We ran r2SCAN on orthorhombic NbZr3CN2 (#44) and found that its D_calc is 7.051 g/cm^3, its mean nearest-neighbor separation is 2.223 angstrom, its unit-cell parameter a is 4.488 angstrom, its lattice parameter b is 4.596 angstrom, its lattice constant c is 9.285 angstrom and its Zr-site bond distance averaged over the first neighbor shell is 2.280 angstrom.

When cubic boron monoarsenide (#216) is calculated with rev-vdW-DF2, the G (polycrystalline average) is 126 GPa, the effective isotropic Young modulus Y is 287 GPa, the ν (polycrystalline) is 0.141, the elastic tensor component C11 is 268 GPa, the elastic tensor component C12 is 65.7 GPa and the elastic tensor component C13 is 65.7 GPa. In the lab, BAs (F-43m) shows a shear modulus of 128 GPa (zincblende, single crystal, averaged), a Young's modulus of 388 GPa (cubic, single crystal), a Poisson's ratio of 0.22 (cubic), a C11 of 291 GPa (single crystal, 295 K, picosecond interferometry) and a C12 of 76 GPa (single crystal, 295 K, picosecond interferometry).

When the Sc5Si3(0001) [P63/mcm]/Al2O3(0001) [R-3c] interface is calculated with r2SCAN+rVV10, the smallest cross-interface atomic separation is 2.19 angstrom and the dipole-induced potential shift at the interface is -0.19 eV.

When tetragonal Au2Ge2Bi (#139) is calculated with r2SCAN, the λ at the reflectance dip is 670 nm and the minimum reflectance of the dip is 71 %.